Simulation summary

Within r2SCAN+rVV10 with HSE06 band edges, Ba3P2O8 (0001) (R-3m) covered by NaCl (100) (Fm-3m) is found to have a valence offset (film less substrate) of -1.07 eV and a conduction offset (film less substrate) of -1.45 eV.

Within GGA-PBEsol, Hf4AlC2 (Cmcm) is found to have a density of 11.60 g/cm³, an energy above competing phases of 65 meV/atom and a states at Fermi level of 0.44 per eV per atom.

Within r2SCAN meta-GGA, a dilute Se solute in A15 Mo3Al (Pm-3n) (remark: it replaces Al; with a chemical potential of -1.03 eV for the replaced atom) is found to have a heat of solution from its element of 0.81 eV.

La3ScMg (C2/m) was studied in r2SCAN meta-GGA, where its field gradient Vzz (Sc) equals 1.51 ×10²¹ V/m², its field gradient's asymmetry (Sc) equals 0.96, its quadrupole coupling size (Sc) equals 8.04 MHz, its highest NQR line (Sc) equals 1.55 MHz, its field gradient Vzz (Mg) equals 0.73 ×10²¹ V/m² and its field gradient's asymmetry (Mg) equals 0.35.

amorphous Si79Mg13Al8 oxide was studied in r2SCAN+rVV10 (remark: a learned potential made the glass), where its electronic dielectric constant equals 2.34 and its static dielectric constant equals 4.93.

Within r2SCAN+rVV10, Rb3Ce2CrS6 (C2/m) is found to have an energy of formation of -1.76 eV per atom.

Yb5Re2O12 (C2/m) was studied in r2SCAN meta-GGA, where its resistivity times mean free path along worst axis equals 399 ×10⁻¹⁶ Ω m² and its spin polarisation of current equals -99 %.

Within r2SCAN meta-GGA, the neutral Cs vacancy (site 3 of 3) in Cs3RbS2 (P-4m2) (24-atom supercell) is found to have a net spin moment of the cell of 1 μB and a largest spin moment on one atom of 0.143 μB.

Within r2SCAN meta-GGA, Cs2Na2HfS4 (C222) is found to have a volume of 33.9 Å³ per atom.

ScTiH3 (P4/nmm) was studied in r2SCAN meta-GGA, where its bulk modulus equals 110 GPa.

Within r2SCAN+rVV10, Sr2Ge2Se5 (P2_1/c) is found to have an energy above hull of 0.0 meV/atom, a cohesive energy of 4.09 eV/atom and a density of 4.98 g/cm³. When Sr2Ge2Se5 (P21/c) is measured, the density is 4.992 g/cm³ (monoclinic, calculated from lattice parameters).

SrBi3 (C2/m) (start: HSE06) was studied in G₀W₀@HSE06 with spin-orbit coupling, where its margin of the class by G0W0 equals 0.01 eV and its inversion energy by G0W0 (negative if inverted) equals -1.10 eV.

AgV(SO4)2 (R-3) was studied in r2SCAN+SOC, where its orbital moments (spins along c, V) equals -0.028 μB and its orbital moments (spins along a, V) equals -0.034 μB.

Ag2InAlTe4 (I-4) was studied in r2SCAN meta-GGA, where its refractive indices for light polarised (across c) equals 2.924 and its refractive indices for light polarised (along c) equals 2.925.

Within r2SCAN meta-GGA, the (111) surface of fcc La (Fm-3m) (ending in La over La) is found to have a tensile surface stress averaged over directions of 0.6 N/m.

Within HSE06 hybrid DFT, AlPO4 (P-1) is found to have a theoretical least direct gap of 7.56 eV.

Within PET-MAD-S 1.6 (machine-learned potential), HfTi4N5 (I4/mmm) is found to have a shear modulus (Hill average) of 146.7 GPa, a Young's modulus (Hill average) of 366.4 GPa, an elastic constant C11 of 436.2 GPa, an elastic constant C12 of 206.8 GPa, an elastic constant C13 of 99.25 GPa and an elastic constant C33 of 505.4 GPa. As measured, Ti0.8Hf0.2N (alloy, Fm-3m) has a Young's modulus of 447 GPa (film, Berkovich nanoindentation).

Ga2SbO5 (Cmcm) was studied in r2SCAN+rVV10, where its density equals 5.78 g/cm³, its energy above competing phases equals 208 meV/atom, its cohesive energy equals 4.62 eV/atom and its states at Fermi level equals 0.07 per eV per atom.

RbTiCl5 (Imm2) was studied in r2SCAN+rVV10, where its energy above hull equals 107 meV/atom, its cohesive energy equals 3.74 eV/atom and its density equals 2.12 g/cm³.

Within r2SCAN+rVV10, non-crystalline In0.45Zn0.36Sn0.19O1.42 (remark: a learned potential made the glass) is found to have a Cahill-Pohl minimum thermal conductivity at 300 K of 0.92 W/(m K), a Cahill-Pohl minimum thermal conductivity at high temperature of 1.0 W/(m K), a longitudinal speed of sound of 5.08 km/s and a transverse speed of sound of 2.53 km/s.

YMgZn3 (Cmcm) was studied in r2SCAN meta-GGA, where its elastic constant (C11) equals 79.1 GPa, its elastic constant (C12) equals 40.4 GPa, its elastic constant (C13) equals 45.6 GPa, its elastic constant (C22) equals 150 GPa, its elastic constant (C23) equals 29.1 GPa and its elastic constant (C33) equals 146 GPa.

BeLiVO4 (I-4) (biaxial ε∥ = +1.5%, (100) plane) was studied in r2SCAN meta-GGA, where its energy relative to the unstrained cell equals 1.962 meV/atom and its mean in-plane stress, positive in tension equals 1.886 GPa.

Within r2SCAN meta-GGA, Pd12Sn3As (P4/mmm) is found to have an absorption of a small sphere in water (400 to 700 nm) of 12 μm²/μm³ and an absorption of a small sphere in water (700 to 1350 nm) of 2.7 μm²/μm³.

Within r2SCAN meta-GGA, CaLa2Co2 (Cmmm) (remark: metallic, and in good metals electrons carry most of the heat) is found to have a bulk over shear modulus of 1.81, a longitudinal sound speed of 2.93 km/s, a transverse sound speed of 1.65 km/s, a mean sound speed of 1.84 km/s, a Debye temperature of 178 K and a minimum lattice thermal conductivity of 0.37 W/(m K).

Ca2SSe (R-3m) (under uniaxial strain of +0.75% in the [0001] direction) was studied in r2SCAN meta-GGA, where its volume equals 24.8 Å³ per atom.

Sc2Pt2SbAs (Pm) was studied in r2SCAN meta-GGA, where its mean Bader basin volume (Sc) equals 11.0 Å³, its mean Bader basin volume (Pt) equals 25.4 Å³, its mean Bader basin volume (Sb) equals 25.7 Å³ and its mean Bader basin volume (As) equals 23.2 Å³.

Within r2SCAN+SOC, CdS (P63mc) is found to have a undoped carriers of each sign (900 K) of 2.1e+15 per cm³.

Within HSE06+SOC, positive charge carriers (holes) in Ca2(BO3)Cl (P2_1/c) (remark: The holes are so heavy that they may hop rather than move in bands, which the calculation assumes) is found to have a Seebeck coefficient at 300 K (doping 1e+18 per cm³) of 722 μV/K, a Seebeck coefficient at 300 K (doping 1e+19 per cm³) of 524 μV/K, a Seebeck coefficient at 300 K (doping 1e+20 per cm³) of 327 μV/K and a Seebeck coefficient at 300 K (doping 1e+21 per cm³) of 141 μV/K.

Within r2SCAN meta-GGA, Mg4ZrAu5 (P4/mmm) is found to have a states at Fermi level with spin-orbit coupling of 0.34 per eV per atom.

Hf2TaSi2 (P4/mbm) was studied in GGA-PBEsol, where its energy of formation equals -0.85 eV per atom.

Within r2SCAN+U, Sr3Cu2RuO9 (P-3m1) is found to have a theoretical band gap of 0.00 eV.

Within r2SCAN+SOC, Cd3Te2Se (Cc) (remark: The undoped crystal's own electrons and holes change the coefficient by 10 μV/K or more up to 10¹⁸ per cm³ at 900 K, and the second set's often at heavier doping and lower temperature too. Those values hang on the gap, and on giving electrons and holes the same relaxation time. r2SCAN usually makes a gap too narrow. HSE06 gives these bands a gap of 1.23 eV) is found to have a undoped Seebeck coefficient (600 K) of -552 μV/K and a undoped Seebeck coefficient (900 K) of -368 μV/K.